Formula & Space group & Case & Functional & Remark & Result & lab value \\
\hline
Cu₃Si & P6₃/mmc & - & r2SCAN meta-GGA & - & absorption cross section per particle volume (C_abs/V) for a small sphere immersed in water, 400 to 700 nm 17 μm²/μm³; absorption cross section per particle volume (C_abs/V) for a small sphere immersed in water, 700 to 1350 nm 6.5 μm²/μm³ & - \\
K3Sc3PaS8 & R-3m & - & r²SCAN+rVV10 & - & heat of formation -2.01 eV per atom & - \\
Mg2TiPd9 & P4/mmm & - & r2SCAN meta-GGA & - & bare intraband plasma frequency ħω_p 4.35 eV; minimum unscreened ħω_p over polarizations 3.37 eV; ħω of the lowest plasmon 8.11 eV; quasi-static Q_LSPR (−ε1/ε2) at 633 nm 0.31; solar absorptance of an opaque sample 36 %; visible light transmission (VLT) through a 10 nm film 18 % & - \\
BaSc₂Te₄ & Pnma & - & DD-RSH-CAM with spin-orbit coupling & - & calculated band gap 0.99 eV & - \\
CsGdSiS₄ & P2₁2₁2₁ & - & r²SCAN+rVV10 and HSE06 & - & C11 52.3 GPa; C12 15.6 GPa; C13 11.6 GPa; C22 70.0 GPa; C23 11.6 GPa; C33 50.1 GPa & - \\
Ca₈Pt₂Ag & Cm & - & r2SCAN meta-GGA & - & modulus of rigidity (G) 10.2 GPa; tensile modulus 27.4 GPa; Poisson coefficient 0.34; crystallographic density Dx 4.01 g/cm^3; bulk modulus −V(∂P/∂V) 27.7 GPa & - \\
IOF₃(011) slab & P2₁2₁2₁ & F-terminated, with F and F beneath, from the bulk band edges & r²SCAN+rVV10 & - & surface ionization energy 8.40 eV & - \\
cubic CrN & - & - & MS2 & - & bulk modulus B 272 GPa & bulk modulus = 257 GPa (powder, 300 K, synchrotron X-ray diffraction in a large-volume press) \\
KHg₂(SO₃)Cl₃ & Cmc2₁ & - & r²SCAN+rVV10 & - & valence band DOS mass 8.3 m₀; effective density of states for holes at T = 300 K 6e+20 cm^-3; ΔE(VB1–VB2) 0.00 eV & - \\
Mo₃Ni₂₀B₆ & C2/m & - & r2SCAN meta-GGA & - & crystallographic density Dx 8.82 g/cm^3; E_compound − E_competing phases 77 meV atom⁻¹; energy of cohesion 5.23 eV per atom; DOS(EF) 0.61 per eV per atom & - \\
HfSiO₄ & I4₁/amd & pair made of a vacancy on the Si sublattice and F incorporated on the O sublattice & HSE06 hybrid DFT & F_O–v_Si can rearrange into a lower defect; v_Si(-4) may not be converged; v_Si can rearrange into a lower defect & binding energy Eb (EF = Ev + Eg/2, energy released on pairing) 3.42 eV & - \\
Fe2Al9 & P21/c & - & r2SCAN meta-GGA & the magnetic order is undecided & largest local moment 0.44 μ_B; μ_0M_s 0.06 T; magnitude of the spin polarisation of the Fermi-level density of states 17.8 %; energy of the lowest non-ferromagnetic order relative to the ferromagnetic state 4 meV per magnetic atom & - \\
SrNi₂Ge₂ & P4/nmm & - & r2SCAN meta-GGA & - & L* (CIELAB colour) 78; a* (CIELAB colour) 0.00; CIE b* 16; chroma (C*ab) 16 & - \\
LiBaPt2Sn2 & P-3m1 & - & r2SCAN meta-GGA & - & Sn 5p electron count per atom (filled states) 3.0; DOS-weighted average of E − EF over occupied Sn 5p states -3.02 eV & - \\
MgZn3S2Te2 & Amm2 & - & PBEsol+D3(BJ) & - & vt (polycrystal) 2.051 km s⁻¹; Debye temperature derived from elastic moduli 239.9 K & - \\
cubic ZnFe₂O₄(100)/tetragonal Cu₂CdSiTe₄(001) junction & - & - & r²SCAN+rVV10 with HSE06 band edges & - & ΔEv (ZnFe₂O₄ relative to Cu₂CdSiTe₄) -1.59 eV; ΔEc (ZnFe₂O₄ relative to Cu₂CdSiTe₄) 0.154 eV & - \\